Calculated properties

When a random alloy of Gd1.75Y0.25WO6 (P212121) is calculated with r²SCAN, the V/N is 13.4 Å^3/atom.

We ran r2SCAN+D3(BJ) on La2InGaO6 (#148) and found that its V/N is 12.8 Å^3/atom.

We ran r2SCAN+U on CaV4O6 (#11) and found that its V/N is 10.5 Å^3/atom.

We ran r²SCAN on YZrIrO6 (#29) and found that its V/N is 12.3 Å^3/atom.

When SrPd2SnP (#107) (biaxially strained by +1.2% in the (001) plane) is calculated with MACE-MPA-0 (machine-learned potential), the V/N is 21.3 Å^3/atom.

We ran PBEsol on ZrTi3B4 (#25) and found that its V/N is 11.1 Å^3/atom.

When AlBAsSb (R3m) (at 4 GPa) is calculated with PBEsol, the V/N is 18.1 Å^3/atom.

We ran vdW-DF3-opt2 on Nb2Co (#140) and found that its V/N is 15.3 Å^3/atom.

We ran r²SCAN on B-phase vanadium dioxide and found that its V/N is 11.3 Å^3/atom. Measurements on it find a volume of 11.42 Å³/atom (diffraction).

When Ni4Zn3 (#139) is calculated with PBEsol, the V/N is 11.5 Å^3/atom.

We ran r²SCAN on Ac2HfP2N6 (#166) and found that its V/N is 14.0 Å^3/atom.

We ran r²SCAN on Mg4PdZn (#97) and found that its V/N is 18.9 Å^3/atom.